## rhombohedral Li2TaAsO6 (space group R-3)
DFT (PBE) results
lowest ω_opt(Γ) (< 0 if imaginary): 66.83 cm^-1

## B-type Lu2O3
DFT (PBE) results
net magnetization: 0.00 μB/atom

## cubic spinel ZnIn2O4
DFT (PBEsol) results
lowest ω_opt(Γ) (< 0 if imaginary): 75.97 cm^-1
directionally averaged lattice thermal conductivity κ_L at 300 K: 17.82 W m⁻¹ K⁻¹
isotopically pure lattice thermal conductivity κ_pure at 300 K, averaged over x, y and z: 18.01 W m⁻¹ K⁻¹

## tetragonal Ra2IBrF2 (space group P4mm), temperature: 300
r2SCAN meta-GGA results
four-phonon scattering fraction for heat-carrying modes at 300 K from the Boltzmann transport equation with r2SCAN: 17 %
cutoff MFP giving half of the total lattice thermal conductivity at 300 K by the BTE with the r2SCAN meta-GGA: 9.3 nm

## tetragonal Ru2RhPt (space group I4/mmm)
DFT (PBEsol) results
ρ × λ (directional average): 3.848 10⁻¹⁶ Ω m²
resistivity–mean free path product in the basal plane: 3.918 10⁻¹⁶ Ω m²
ρλ figure of merit for c-axis transport: 3.716 10⁻¹⁶ Ω m²
Poisson's ratio from the Hill-averaged bulk and shear moduli: 0.249
longitudinal wave velocity of the polycrystalline aggregate: 6.191 km/s
shear sound speed (polycrystalline): 3.578 km/s

## LiCuBr2 (space group Pmn21), (100) surface, 4.0 Å film
HSEsol results
calculated band gap E_g: 4.13 eV

## BaSrF4 (space group P4/mmm)
PET-OMAD-S (machine-learned potential) results
shear sound speed (polycrystalline): 2.384 km/s
Debye temperature from elastic wave velocities: 305.1 K

## MgSiSb2O8 (space group Amm2)
HSE06@PBE results
calculated band gap E_g: 2.79 eV

## monoclinic Hg2AsCl2 (space group C2/m)
HSE06 hybrid DFT results
calculated band gap E_g: 2.17 eV

## orthorhombic Rb2P2S6 (space group Immm)
HSE06 hybrid DFT results
atomic volume: 30.0 Å3/atom

## hexagonal CuH (space group P6_3mc)
the RPA on formation and cohesion (on PBE's orbitals) results
cohesive energy in the random-phase approximation: 2.65 eV per atom
RPA formation energy: 0.13 eV per atom
observed: formation enthalpy = 5.1 kcal/mol, or 0.111 eV/atom (298 K)

## trigonal ordered PbS0.5Se0.5 (space group P3m1)
DFT (PBE) results
calculated band gap E_g: 0.40 eV
observed: PbS0.5Se0.5 (alloy, Fm-3m): band gap = 0.33 eV (300 K)

## ZrHf2S6, free-standing 2D crystal
DFT-LDA results
remark: doubtful
CBM effective mass: 0.42 m_e

## cubic NaMg(HCO2)3 (space group P2_13)
r2SCAN meta-GGA results
calculated band gap E_g: 5.80 eV

## NaAsCO (space group R3m)
DFT (PBEsol) results
CBM effective mass: 0.64 m_e

## tetragonal NaGa4 (space group I4/mmm)
HSE06 hybrid DFT results
volumetric mass density: 4.98 g/cm^3